Simulation summary

At the HSE06 level, a (001)-oriented surface of SrCaInN [Cmcm, #63] (4.9 Å film) (remark: doubtful) shows a calculated smallest direct gap of 0.347 eV.
At the LDA level, Hf$_3$TeSe$_8$ [R$\bar{3}$m, #166] shows a calculated smallest direct gap of 0.804 eV.
According to DD-PBE0, Bi$_2$OS$_2$ [P4/nmm, #129] has a calculated smallest direct gap of 1.197 eV. In experiments on Bi2OS2 (P4/nmm), the optical gap is 0.99 eV (from a Tauc plot that assumes a direct transition, at an unstated temperature, by diffuse reflectance, on a powder).
According to MGGAC, LiAgScAlS$_4$ [I$\bar{4}$, #82] (on the lattice of LiAgAlGaS4) has a calculated smallest direct gap of 3.140 eV.
At the HSE06 level, LiAuCl$_2$ [I$\bar{4}$2d, #122] shows a calculated smallest direct gap of 2.537 eV.
At the rSCAN level, pyrite-type MgSe$_2$ shows a calculated smallest direct gap of 2.163 eV.
At the PBEsol+SOC level, ScInN$_2$ [P4/nmm, #129] shows a calculated smallest direct gap of 0.549 eV.
According to HSE06, Ca$_4$Se$_2$BrCl$_3$ [Cm, #8] has a calculated smallest direct gap of 4.386 eV.
At the GW (G₀W₀@PBEsol) level, Al$_5$C$_3$N [P6$_3$mc, #186] (+3% biaxial strain in the (10-10) plane) shows a calculated smallest direct gap of 2.384 eV.
According to DSH, AlGa$_2$PSb$_2$ [I$\bar{4}$m2, #119] has a calculated smallest direct gap of 1.270 eV.
According to r²SCAN, Ca$_4$SnSiO$_8$ [Cmmm, #65] (remark: doubtful: two programs disagree under PBEsol) has a calculated smallest direct gap of 4.383 eV.
According to r²SCAN, Cd$_4$SSe$_2$Te [Pmm2, #25] (at 2 GPa) has a calculated smallest direct gap of 0.903 eV.
At the HSE06 level, Cu$_3$TaS$_2$Te$_2$ [Cmm2, #35] (+1.5% uniaxial strain along [010]) shows a calculated smallest direct gap of 2.552 eV.
According to B1WC, MoSTe [R3m, #160] (+2% biaxial strain in the (0001) plane) has a calculated smallest direct gap of 1.936 eV.
According to HSE06, CdZnTe$_2$ [P$\bar{4}$m2, #115] (+3% uniaxial strain along [110], other dimensions held) has a calculated smallest direct gap of 1.585 eV, an optical transition energy (median) of 5.148 eV, an energy relative to the unstrained structure of 4.687 meV atom⁻¹ and a σ$_{uniaxial}$ (tensile > 0) of 1.712 GPa.
According to vdW-DF-cx, Zr$_2$TiS$_5$Se [Cm, #8] has a calculated smallest direct gap of 0.505 eV.
At the DD-PBE0 level, LaClBrI [R3m, #160] shows a calculated smallest direct gap of 4.645 eV.
At the r²SCAN level, CsPbInCl$_6$ [P312, #149] (-0.8% uniaxial strain along [11-20]) shows a calculated smallest direct gap of 4.096 eV.
At the M08-SO level, CdZnIn$_4$O$_8$ [R3m, #160] (+1.6% biaxial strain in the (0001) plane, other dimensions held) shows a calculated smallest direct gap of 4.677 eV.
At the DD-r2SCANH level, ZnAl$_2$SnN$_4$ [I$\bar{4}$2m, #121] shows a calculated smallest direct gap of 3.294 eV.
At the HISS level, La3O4Br [P4/mmm] (on the lattice of Ac3O4Br) shows a calculated smallest direct gap of 4.827 eV.
At the r2SCAN+D4 level, Sb$_2$Se$_2$Te [R3m, #160] (+2.25% shear strain between [11-20] and [1-100]) shows a calculated smallest direct gap of 0.536 eV.
According to r2SCANh, orthorhombic WO$_3$ [Pbcn, #60] has a calculated smallest direct gap of 2.622 eV. Measurements on WO3 (P21/c) find a smallest direct gap of 3.5 eV (direct optical gap, photoelectrochemical).
According to PBEsol, Cs$_2$SnCl$_2$I$_2$ [I4/mmm, #139] (+0.8% biaxial strain in the (100) plane) has a calculated smallest direct gap of 1.338 eV. Experiment gives unstrained Cs2SnCl2I2 (I4/mmm) an optical gap of 2.62 eV.